{"compound": "SnHfO4", "space_group": "P2/c", "method": "PET-OMAD-S (machine-learned potential)", "lowest optical phonon at the zone centre (negative if imaginary) [cm⁻¹]": 100.5, "mean linear thermal expansion coefficient at 300 K [10⁻⁶/K]": 2.276, "mean Grüneisen parameter at 300 K": 0.488, "heat capacity at constant pressure at 300 K [J/(mol K)]": 115.32, "entropy at 298.15 K [J/(mol K)]": 121.20}
{"compound": "amorphous As32Ge18Se31S19", "method": "r2SCAN+rVV10", "remark": "a learned potential made the glass", "vibrational entropy at 300 K [k_B per atom]": 4.46, "zero-point energy [meV/atom]": 31.8}
{"compound": "C40 VSi2", "space_group": "P6_222", "method": "PBEsol+DMFT", "electronic heat capacity coefficient γ [mJ/(mol K²)]": 6.903, "measured": "Sommerfeld coefficient 6.06 mJ/(mol K²) (low-temperature specific heat)"}
{"compound": "Au6AgMg5", "space_group": "Immm", "method": "DFT-r2SCAN", "energy above hull [meV/atom]": 3, "cohesive energy [eV/atom]": 3.19, "states at Fermi level [per eV per atom]": 0.26, "unenhanced Sommerfeld coefficient [mJ/(mol K²)]": 7.4, "density [g/cm³]": 11.19, "formation energy with spin-orbit coupling [eV/atom]": -0.527}
{"compound": "Ga2Au3La2", "space_group": "Cmcm", "method": "DFT-r2SCAN", "energy above hull [meV/atom]": 59, "cohesive energy [eV/atom]": 4.19, "states at Fermi level [per eV per atom]": 0.59, "unenhanced Sommerfeld coefficient [mJ/(mol K²)]": 9.73, "density [g/cm³]": 10.52, "formation energy with spin-orbit coupling [eV/atom]": -0.817}
{"compound": "Al2ZnTe2Se2", "space_group": "C2", "method": "r2SCAN+rVV10", "vibrational entropy (50 K) [J/(mol K)]": 35.7, "vibrational entropy (100 K) [J/(mol K)]": 93.8, "vibrational entropy (200 K) [J/(mol K)]": 183.4, "vibrational entropy (298 K) [J/(mol K)]": 245.7, "vibrational entropy (600 K) [J/(mol K)]": 362.6, "vibrational entropy (1000 K) [J/(mol K)]": 450.8}
{"compound": "NiZnP4O12", "space_group": "C2/c", "method": "r2SCAN+U", "isochoric heat capacity (50 K) [J/(mol K)]": 41, "isochoric heat capacity (100 K) [J/(mol K)]": 113, "isochoric heat capacity (200 K) [J/(mol K)]": 220, "isochoric heat capacity (298 K) [J/(mol K)]": 284, "isochoric heat capacity (600 K) [J/(mol K)]": 382, "isochoric heat capacity (1000 K) [J/(mol K)]": 419}
{"compound": "SrTa4O11", "space_group": "P6322", "method": "DFT-r2SCAN", "isochoric heat capacity (50 K) [J/(mol K)]": 48, "isochoric heat capacity (100 K) [J/(mol K)]": 125, "isochoric heat capacity (200 K) [J/(mol K)]": 238, "isochoric heat capacity (298 K) [J/(mol K)]": 299, "isochoric heat capacity (600 K) [J/(mol K)]": 366, "isochoric heat capacity (1000 K) [J/(mol K)]": 387}
{"compound": "B2 AlCo", "space_group": "Pm-3m", "method": "PET-OMAD-S (machine-learned potential)", "mean linear thermal expansion coefficient at 300 K [10⁻⁶/K]": 9.592, "mean Grüneisen parameter at 300 K": 1.636, "heat capacity at constant pressure at 300 K [J/(mol K)]": 43.48, "entropy at 298.15 K [J/(mol K)]": 42.36, "measured": "standard entropy 54.4 J/(mol K) (cubic, 298 K)"}
{"compound": "TiGa2BaO6", "space_group": "R3m", "method": "PET-MAD, harmonic, at constant volume, on a structure that the potential relaxed and DFT didn't", "harmonic heat capacity at 298 K by a learned potential [J/(mol K)]": 193}
{"compound": "Rh2PrSi2", "space_group": "I4/mmm", "method": "DFT-r2SCAN", "energy above hull [meV/atom]": 0.0, "states at Fermi level [per eV per atom]": 0.51, "unenhanced Sommerfeld coefficient [mJ/(mol K²)]": 6.05, "density [g/cm³]": 7.79, "measured": "Sommerfeld coefficient 18 mJ/(mol K²) (roughly, in the antiferromagnetic state, by relaxation calorimetry, on a single crystal)"}
{"compound": "NbNi5", "space_group": "F-43m", "method": "DFT-r2SCAN", "energy above hull [meV/atom]": 11, "cohesive energy [eV/atom]": 5.13, "states at Fermi level [per eV per atom]": 0.59, "unenhanced Sommerfeld coefficient [mJ/(mol K²)]": 8.40, "density [g/cm³]": 9.21}
{"compound": "Sr2LaAg", "space_group": "P4mm", "method": "DFT-r2SCAN", "energy above hull [meV/atom]": 58, "cohesive energy [eV/atom]": 2.69, "states at Fermi level [per eV per atom]": 0.80, "unenhanced Sommerfeld coefficient [mJ/(mol K²)]": 7.56, "density [g/cm³]": 4.41}
{"compound": "Pt2K3O4", "space_group": "Cmcm", "method": "DFT-r2SCAN", "isochoric heat capacity (50 K) [J/(mol K)]": 57.6, "isochoric heat capacity (100 K) [J/(mol K)]": 112.5, "isochoric heat capacity (200 K) [J/(mol K)]": 165.6, "isochoric heat capacity (298 K) [J/(mol K)]": 190.8, "isochoric heat capacity (600 K) [J/(mol K)]": 214.2, "isochoric heat capacity (1000 K) [J/(mol K)]": 220.5}
{"compound": "amorphous Ge15P15Se35Te35", "method": "r2SCAN+rVV10", "remark": "a learned potential made the glass", "vibrational entropy at 300 K [k_B per atom]": 5.08, "zero-point energy [meV/atom]": 27.3}
{"compound": "ZnRhCa", "space_group": "Pnma", "method": "DFT-r2SCAN", "energy above hull [meV/atom]": 34, "cohesive energy [eV/atom]": 3.48, "states at Fermi level [per eV per atom]": 0.41, "unenhanced Sommerfeld coefficient [mJ/(mol K²)]": 2.88, "density [g/cm³]": 6.06}